Simulation summary

At the HSE06 level, Ca5P3H [P6_3/mcm, no. 193] shows a ΔH_f of -1.17 eV atom⁻¹.
At the PBE level, rock-salt MgSe [Fm-3m] shows a ΔH_f of -1.24 eV atom⁻¹. Measurements on it find a formation enthalpy of -293 kJ/mol (powder, tabulated experimental enthalpy).
According to r2SCAN, PbCdOCl2 [P2_1/c, no. 14] has a ΔH_f of -1.39 eV atom⁻¹.
According to r²SCAN+rVV10, Rb2NaBiCl6 [Fm-3m, no. 225] has a ΔH_f of -1.87 eV atom⁻¹.
According to r2SCAN, Gd2MnFeC4 [P-4m2, no. 115] has a ΔH_f of -0.18 eV atom⁻¹.
According to r²SCAN+U, NiPdPt2O6 [Cmmm, no. 65] has a ΔH_f of -0.84 eV atom⁻¹.
According to r2SCAN, NiGeTe [Pca2_1, no. 29] has a ΔH_f of -0.12 eV atom⁻¹.
At the r2SCAN level, Cr3Si-type Mo3Al (remark: doubtful: it includes the strain energy of another functional's geometry) shows a ΔH_f of -0.26 eV atom⁻¹.
At the r²SCAN+rVV10 level, OsWO2Cl6 [Pc, no. 7] shows a ΔH_f of -1.14 eV atom⁻¹.
At the r²SCAN+U level, BaMnO2 [Cmce, no. 64] shows a ΔH_f of -2.43 eV atom⁻¹.
At the r2SCAN level, BaSn4Te5 [I4/mmm, no. 139] shows a ΔH_f of -0.58 eV atom⁻¹.
At the r2SCAN level, Fr2Rb2OBr2 [I4/mmm, no. 139] shows a ΔH_f of -1.60 eV atom⁻¹.
At the LDA level, BeHfSi [P6_3/mmc, no. 194] shows a ΔH_f of -0.71 eV atom⁻¹.
According to r2SCAN, LaPdPb [P-62m] has a ΔH_f of -0.86 eV atom⁻¹.
At the r2SCAN level, lanthanum copper oxyselenide [P4/nmm, no. 129] shows a ΔH_f of -2.22 eV atom⁻¹.
According to HSE06, CZGSe [I-4, no. 82] has a ΔH_f of -0.50 eV atom⁻¹.
At the vdW-DF3-opt2 level, Cu2SeS [P-6m2, no. 187] shows a ΔH_f of -0.16 eV atom⁻¹.
At the r2SCAN level, cesium fluorosilicate [Fm-3m, no. 225] shows a ΔH_f of -3.43 eV atom⁻¹. Experiment gives it a formation enthalpy of -2801 kJ/mol (298 K).
At the PBE level, zinc-blende GaAs [F-43m] shows a ΔH_f of -0.35 eV atom⁻¹. Experimentally, GaAs (F-43m) has a formation enthalpy of -71 kJ/mol (298 K).
According to PBE, TiTaAl2 [I4/mmm, no. 139] has a ΔH_f of -0.33 eV atom⁻¹.
According to r2SCAN, Na4CrSeBr3 [P4/nmm, no. 129] has a ΔH_f of -1.44 eV atom⁻¹.
At the PBEsol level, RuIrP [Pnma, no. 62] shows a ΔH_f of -0.35 eV atom⁻¹.
According to r2SCAN, L12 triiron aluminide [Pm-3m, no. 221] has a ΔH_f of -0.17 eV atom⁻¹. When Fe3Al (Fm-3m) is measured, the formation enthalpy is -78 kJ/mol (assessed experimental data).
According to r2SCAN, Ba2AuH2 [I4/mmm, no. 139] has a ΔH_f of -0.64 eV atom⁻¹.